DFT results

With HSE06, we obtain for monoclinic manganese gallate (C2/m) a calculated band gap of 3.06 eV.
With HSE06, we obtain for monoclinic sodium gallium telluride (Na2Ga2Te3) (C2/m) a calculated band gap of 1.90 eV.
With LDA, we obtain for the (11-20) surface of RbLi2BiCl6 (R-3) (9.9 Å film) a calculated band gap of 3.30 eV.
In the lab, Kr (Fm-3m) shows a band gap of 11.6 eV (exciton series limit in absorption and reflection). With HSE06, we obtain for fcc krypton (Fm-3m) a calculated band gap of 8.69 eV.
With HSE06, we obtain for C24H20O4PRe (I-4) a calculated band gap of 4.90 eV.
Calculations on tetragonal HfZn2Al intermetallic (P4/mmm) with r²SCAN yield a calculated band gap of 0.00 eV.
With HSE06, we obtain for monoclinic BaMo2TeO9 a calculated band gap of 4.09 eV.
With r²SCAN, we obtain for YPt2CuSi2 (P-3m1) a calculated band gap of 0.00 eV.
With HSE06, we obtain for trigonal magnesium vanadium iodide (Mg2VI6) (P-31m) a calculated band gap of 3.96 eV.
With PBEsol, we obtain for Hg2MgZn7Se2Te8 (Cm) a calculated band gap of 0.21 eV.
Calculations on tetragonal magnesium mercury selenide (MgHgSe2) (I-42d) with HSE06 yield a calculated band gap of 1.64 eV.
With r²SCAN, we obtain for rhombohedral CaPt2Zn intermetallic (R-3m) a calculated band gap of 0.00 eV.
Calculations on tetragonal In2GeTe4 (I-42m) with HSE06 yield a calculated band gap of 0.27 eV.
Calculations on orthorhombic Cs2CN2 (Immm) with HSE06 yield a calculated band gap of 3.41 eV.
With GW (G₀W₀@r2SCAN), we obtain for trigonal magnesium indium aluminum fluoride (MgInAlF6) (P312) a calculated band gap of 7.34 eV.
With HSE06, we obtain for triclinic MgV8(PO4)12 (P1) a calculated band gap of 2.10 eV.
Experiment gives AlAs (F-43m) a band gap of 2.15 eV (300 K). Calculations on AlAs (Pbam) with HSE06 yield a calculated band gap of 2.29 eV.
Calculations on trigonal Yb3P2S8 (P-3m1) with HSE06 yield a calculated band gap of 1.04 eV.
Calculations on triclinic cadmium mercury indium fluoride (CdHgIn2F10) (P-1) with HSE06 yield a calculated band gap of 4.20 eV.
Calculations on orthorhombic rubidium arsenide (Rb4As3) (Cmcm) with HSE06 yield a calculated band gap of 0.71 eV.
Calculations on trigonal rubidium sodium titanium fluoride (RbNaTiF6) (P312) with HSE06 yield a calculated band gap of 7.32 eV.
Calculations on monoclinic lithium stannate (C2/c) with HSE06 yield a calculated band gap of 5.19 eV.
With HSE12s, we obtain for tetragonal MgAl8 intermetallic (I4/mmm) a calculated band gap of 0.00 eV.
With r2SCAN+rVV10, we obtain for Hg3PuS2Cl6 (C2/m) a calculated band gap of 1.00 eV.